First-principles data

With PET-OMat-S (machine-learned potential), we obtain for cadmium thioindate (I4/m) a cell volume per atom of 28.0 Å³ per atom. Measurements on CdIn2S4 (Fd-3m) find a volume of 22.48 Å³/atom (diffraction).

Calculations on calcium at the gallium position neighboring a gallium vacancy in beta-gallium sesquioxide with r²SCAN (remark: Ca_Ga–v_Ga(-4) may not be converged; Ca_Ga–v_Ga can rearrange into a lower defect; v_Ga can rearrange into a lower defect) yield a pairing energy (positive = bound) for Ca_{Ga}′ + V_{Ga}′′′ → (Ca_{Ga}-V_{Ga})′′′′ of -0.59 eV.

With r2SCAN+rVV10, we obtain for CsIn2Sb2 (I4/mmm) a cell volume per atom of 36.9 Å³ per atom.

Calculations on Tl4U3PuO12 (C2/m) with r2SCAN+U yield a magnitude of the Pu spin magnetic moment with spin-orbit coupling of 3.40 Bohr magnetons.

With r²SCAN, we obtain for Y3Rh2PdSn3 (P-62m) an unscreened Drude plasma energy of 3.51 eV, a lowest unscreened intraband plasma energy over electric-field directions of 2.59 eV, a ħω of the lowest plasmon of 14.17 eV, an opaque-surface solar absorptance α_sol of 48 %, a daylight transmission at 10 nm thickness of 25 % and a hyperbolic bandwidth of 0.00 eV.

With r2SCAN+rVV10, we obtain for KNpCl6 (R-3) an energy above the hull (EAH) of 9 meV per atom, an E_coh per atom of 3.72 eV per atom, a density of 3.59 g/cm³ and an energy of formation including the spin-orbit interaction of -2.019 eV per atom.

Calculations on Tl2CuRhF6 (Fm-3m) with r²SCAN yield a distance between the nearest rhodium and fluorine atoms of 2.05 Å, a distance between the nearest copper and fluorine atoms of 2.12 Å and a distance between the nearest thallium and fluorine atoms of 2.95 Å.

Calculations on PdAg4Au5 (P-1) with r²SCAN yield an E_form of -0.08 eV per atom.

With r²SCAN, we obtain for diantimony triselenide (Pnma) (remark: a coarse k-mesh leaves it low) an optical dielectric constant of 13.4. Measurements on it find an electronic permittivity of 13.7 (in the basal plane).

Calculations on Bi2ZnCrO6 (P1) with r2SCAN+U yield an average Bader charge of Bi of 1.94 e, an average Bader charge of Zn of 1.36 e, an average Bader charge of Cr of 2.04 e and an average Bader charge of O of -1.21 e.

Calculations on a (100)-oriented CsK2AsO4 surface (I-42m) (film 12.7 angstroms in thickness) with r²SCAN yield a surface ionization energy of 5.43 eV.

With r²SCAN, we obtain for La2Al2Ge3 (C2/m) a plasma frequency of 2.38 eV, a vF,rms of 3.17 ×10⁵ m/s, a product of resistivity and mean free path of 30.1 ×10⁻¹⁶ Ω m², a lowest plasma frequency ωp of 1.99 eV, a maximum plasma frequency of 2.76 eV and a ρλ product along the best axis of 23.3 ×10⁻¹⁶ Ω m².

Calculations on a (001)-oriented C10H14CdN4O4 surface (P-1) (top layer H, then H and H) with r2SCAN+rVV10 yield a surface energy of 0.09 J/m².

Calculations on NaInO2 (R-3m) (on the r2SCAN structure) with DD-r2SCANH with spin-orbit coupling yield a calculated bandgap of 4.94 eV. Experiment gives it a band gap of 3.9 eV (rhombohedral delafossite, powder, diffuse reflectance spectroscopy).

With HSE06, we obtain for Li2FeV(PO4)2 (P21/m) a calculated bandgap of 3.39 eV.

With r²SCAN, we obtain for Ti2V4Fe3C3 (C2/c) a plasma frequency of 2.33 eV, a vF,rms of 2.08 ×10⁵ m/s, a product of resistivity and mean free path of 20.2 ×10⁻¹⁶ Ω m², a lowest plasma frequency ωp of 1.99 eV, a maximum plasma frequency of 2.55 eV and a ρλ product along the best axis of 17.5 ×10⁻¹⁶ Ω m².

Calculations on Zr5O2N4I4 (Pmm2) with r2SCAN+rVV10 yield a calculated bandgap of 1.71 eV.

With r²SCAN, we obtain for SrPt6Ga12 (R-3m) a calculated bandgap of 0.00 eV.

With band alignment in G0W0 (on r2SCAN's bands), we obtain for the (010) surface of Ba3LaV3O12 (Cm) an ionisation energy of the most stable surface (G₀W₀) of 7.99 eV and a surface one-shot GW electron affinity at the most stable facet of 2.16 eV.

Calculations on Cs2LiVO4 (Cmc21) with r²SCAN yield an effective electron mass in the c direction of 5.4 mₑ, an effective electron mass in the a direction of 11 mₑ and an electron effective mass along the b axis of 14 mₑ.

Calculations on Tl2Pb3US6 (C2/m) with r2SCAN+rVV10 yield a hole effective mass mh* at 18° from the (001) normal of 15 mₑ and a mh* along b of 17 mₑ.

With r2SCAN with HSE06 band edges, we obtain for carbon at the oxygen position in Cu2WO4 (P-1) (2i position, fractional coordinates 0.13, 0.66, 0.6) a number of unpaired electrons (q = +1) of 1, a number of unpaired electrons (q = -1) of 1 and a number of unpaired electrons (q = -2) of 0.00.

Calculations on a (100)-oriented K2CuNbS4 surface (Fddd) (film 5.5 angstroms in thickness) with r²SCAN yield a surface EA of 3.46 eV.

With r²SCAN, we obtain for GaNbO4 (C2/m) a rate of change of the top mode's frequency with pressure of 5.7 cm-1/GPa, a Gruneisen parameter of the highest phonon mode of 1.16, a min. Grüneisen γ (modes ≥ 50 cm-1) of -1.11 and a modulus of volume elasticity of 188 GPa.

With r2SCAN+U and HSE06, we obtain for BaSrMn2O6 (P63/mmc) a highest polar longitudinal optical phonon frequency of 773 1/cm.

Calculations on ZrIn2 (I41/amd) with r²SCAN yield a Zr-projected mean phonon frequency of 146 1/cm and an In-projected mean phonon frequency of 115 1/cm.

Calculations on hafnium silicate (101) (I41/amd) grown on silicon (110) (Fd-3m), coincidence cell 2 with r2SCAN+rVV10 yield an ideal work of separation of 0.976 J/m², a minimum distance across the interface d_min of 1.75 Å and an interface dipole potential step ΔV of -0.898 eV.

With r²SCAN, we obtain for SnGeSi4C4 (Cm) (at 12 GPa) a density of states within about 0.2 eV of the Fermi energy of 0.076 states/eV per atom.

With r²SCAN, we obtain for ordered HgS0.25Te0.75 (P-43m) (remark: doubtful) an E_form of -0.17 eV per atom.

Calculations on Sc3GaO6 (R-3) with r²SCAN yield a cell volume per atom of 11.4 Å³ per atom.

Calculations on melt-quenched amorphous Ge50Se39Si11 with r2SCAN+rVV10 (remark: a learned potential made the glass) yield a density of 4.51 g/cm³.

With r2SCAN+rVV10, we obtain for Rh3Te8 (R-3) a stiffness matrix element C15 of 0.8 GPa.